Simulation summary

1. Fe3Mn3Si2 in #187: DFT-LDA net spin moment 0.70 μB per atom
2. Li2Mn2O5 in #5: r2SCAN+U calculated min. direct gap 1.76 eV
3. epsilon-titanium hydride in #139: GGA-PBEsol bulk resistivity at room temperature 23.6 μΩ cm; vs observed: TiH2 (Fm-3m): resistivity = 71 μΩ cm (polycrystal, 298 K, AC impedance at 10 Hz)
4. Li17Sr2 in #166: r²SCAN average volume per atom 25.1 A^3/atom